1. YZn (R3̄m): PET-OMAD-S (machine-learned potential) mean linear expansion coefficient α at 300 K 12.80 ppm/K, Grüneisen parameter at 300 K 1.232, C_P(T = 300 K) 49.32 J/(mol K), 298.15 K entropy 85.44 J/(mol K)
2. CdTe (Cmc21): GGA-PBEsol mean linear expansion coefficient α at 300 K 4.042 ppm/K, Grüneisen parameter at 300 K 0.425, C_P(T = 300 K) 48.78 J/(mol K), 298.15 K entropy 95.78 J/(mol K); vs observed: CdTe (F-43m): Grüneisen parameter 0.52 (high-temperature value, thermal expansion), standard entropy 100 J/(mol K) (single crystal, 298 K); CdTe (zincblende, F-43m): linear thermal expansion coefficient 4.9 10⁻⁶/K (average), heat capacity 49.8 J/(mol K) (300 K)
3. Pd (Fm-3m): GGA-PBEsol mean linear expansion coefficient α at 300 K 10.40 ppm/K, Grüneisen parameter at 300 K 2.216, C_P(T = 300 K) 25.61 J/(mol K), 298.15 K entropy 36.08 J/(mol K); vs observed: linear thermal expansion coefficient 11.76 10⁻⁶/K (313 K, forged), Grüneisen parameter 2.28, heat capacity 25.8 J/(mol K) (fcc, 293 K), standard entropy 37.57 J/(mol K) (298.15 K)
4. TaW3 (Fm-3m): GGA-PBEsol mean linear expansion coefficient α at 300 K 4.509 ppm/K, Grüneisen parameter at 300 K 1.626, C_P(T = 300 K) 96.40 J/(mol K), 298.15 K entropy 131.24 J/(mol K)
5. rock-salt MgSe: GGA-PBEsol mean linear expansion coefficient α at 300 K 16.78 ppm/K, Grüneisen parameter at 300 K 1.708, C_P(T = 300 K) 48.24 J/(mol K), 298.15 K entropy 66.24 J/(mol K); vs observed: heat capacity 47.98 J/(mol K) (rock salt, 298 K), standard entropy 62.76 J/(mol K) (rock salt, 298 K)
6. cubic ZrN: GGA-PBEsol mean linear expansion coefficient α at 300 K 6.212 ppm/K, Grüneisen parameter at 300 K 1.802, C_P(T = 300 K) 40.12 J/(mol K), 298.15 K entropy 37.94 J/(mol K); vs observed: linear thermal expansion coefficient 7.2 10⁻⁶/K (cubic, 293 to 1273 K), heat capacity 9.65 cal/(mol K) (298.15 K, low-temperature calorimetry), standard entropy 9.29 cal/(mol K) (S(298.15 K) - S(0 K))
7. galena (PbS) (Fm-3m), at 3 GPa: PET-OMAD-S (machine-learned potential) mean linear expansion coefficient α at 300 K 16.62 ppm/K, Grüneisen parameter at 300 K 2.008, C_P(T = 300 K) 49.58 J/(mol K), 298.15 K entropy 86.78 J/(mol K); vs observed: PbS (Fm-3m) at ambient pressure: linear thermal expansion coefficient 20.3 10⁻⁶/K (300 K), heat capacity 50 J/(mol K) (298 K), standard entropy 91 J/(mol K) (298 K); PbS (galena, Fm-3m) at ambient pressure: Grüneisen parameter 1.94
8. akimotoite (MgSiO3) (R-3): GGA-PBEsol mean linear expansion coefficient α at 300 K 6.564 ppm/K, α_⊥c(300 K) 5.619 ppm/K, linear thermal expansivity along c at 300 K 8.453 ppm/K, Grüneisen parameter at 300 K 1.308, C_P(T = 300 K) 80.50 J/(mol K), 298.15 K entropy 54.70 J/(mol K); vs observed: linear thermal expansion coefficient 8.13 10⁻⁶/K (298 to 876 K, X-ray cell volumes), linear thermal expansion coefficient 10 10⁻⁶/K (ilmenite, along c, 298 to 876 K), heat capacity 77 J/(mol K) (300 K, smoothed fit to three published calorimetric data sets), standard entropy 54.013 J/(mol K) (akimotoite, 298 K); MgSiO3 (enstatite, Pbca): Grüneisen parameter 1.23 (300 K)
9. B2 RuAl, pressure: 3 GPa: GGA-PBEsol mean linear expansion coefficient α at 300 K 7.364 ppm/K, Grüneisen parameter at 300 K 1.796, C_P(T = 300 K) 45.52 J/(mol K), 298.15 K entropy 49.80 J/(mol K)
10. NaCl-type RbBr, pressure: 4.5 GPa: PET-OMAD-S (machine-learned potential) mean linear expansion coefficient α at 300 K 13.16 ppm/K, Grüneisen parameter at 300 K 1.119, C_P(T = 300 K) 49.56 J/(mol K), 298.15 K entropy 95.00 J/(mol K); vs observed: RbBr (Fm-3m) at ambient pressure: linear thermal expansion coefficient 37.6 10⁻⁶/K (300 K), Grüneisen parameter 1.37 (298.15 K, thermodynamic), heat capacity 52.8 J/(mol K) (298.15 K, evaluated compilation), standard entropy 108.3 J/(mol K) (298.2 K, heat capacity integration)
11. NaCl: GGA-PBE mean linear expansion coefficient α at 300 K 41.02 ppm/K, Grüneisen parameter at 300 K 1.701, C_P(T = 300 K) 51.04 J/(mol K), 298.15 K entropy 74.14 J/(mol K); vs observed: linear thermal expansion coefficient 40.4 10⁻⁶/K (293 K), Grüneisen parameter 1.62 (298.15 K, thermodynamic), heat capacity 50 J/(mol K) (halite, 273 K), standard entropy 72.13 J/(mol K) (halite, 298 K)
12. SrHBr (P4/nmm): PET-OMAD-S (machine-learned potential) mean linear expansion coefficient α at 300 K 23.23 ppm/K, Grüneisen parameter at 300 K 1.637, C_P(T = 300 K) 58.20 J/(mol K), 298.15 K entropy 90.30 J/(mol K)